DFT results

* Fe3Ge (Pmmn, No. 59): r2SCAN + SOC spin-only saturation magnetization μ₀M_s 1.85 T [lab value: Fe3Ge (P63/mmc): net moment 1.64 μB/atom (give or take 0.09, at 5 K, by vibrating-sample magnetometry, on a polycrystal)]
* FeNiAu2 (P4mm, No. 99): r2SCAN + SOC spin-only saturation magnetization μ₀M_s 0.78 T
* Zr6FeGe2 (P-62m): r2SCAN + SOC spin-only saturation magnetization μ₀M_s 0.19 T
* Zr3Fe8In (R3m): r2SCAN + SOC spin-only saturation magnetization μ₀M_s 1.02 T
* Ti4NbCo5 (P4/mmm): r2SCAN + SOC spin-only saturation magnetization μ₀M_s 0.47 T
* FePd6Pt2 (P42/mnm): r2SCAN + SOC spin-only saturation magnetization μ₀M_s 0.55 T
* Mn3CoPd12 (P4/mmm, No. 123): r2SCAN + SOC spin-only saturation magnetization μ₀M_s 0.91 T
* VCr3Pt12 (P4/mmm, No. 123): r2SCAN + SOC spin-only saturation magnetization μ₀M_s 0.51 T
* Sc2TiMnSi2 (P-4m2): r2SCAN + SOC spin-only saturation magnetization μ₀M_s 0.15 T
* Y2Co2Ru (C2/c, No. 15): r2SCAN + SOC spin-only saturation magnetization μ₀M_s 0.35 T
* Co3Rh2Ir4 (C2/m, No. 12): r2SCAN + SOC spin-only saturation magnetization μ₀M_s 0.73 T
* CoNi2 (Pnma): r2SCAN + SOC spin-only saturation magnetization μ₀M_s 1.22 T
* LaYFe4 (F-43m, No. 216): r2SCAN + SOC spin-only saturation magnetization μ₀M_s 0.91 T
* MnAu5Zn6 (Immm, No. 71): r2SCAN + SOC spin-only saturation magnetization μ₀M_s 0.26 T
* MnNbSe4 (C2/m, No. 12): r2SCAN + SOC spin-only saturation magnetization μ₀M_s 0.34 T